compound, system, method, calculated smallest direct gap [eV], experiment
delafossite copper gallium oxide, +2.4% uniaxial strain along [0001], MS2, 1.875, "unstrained CuGaO2 (Pna21): band gap 1.47 eV (powder, diffuse reflectance absorption edge)"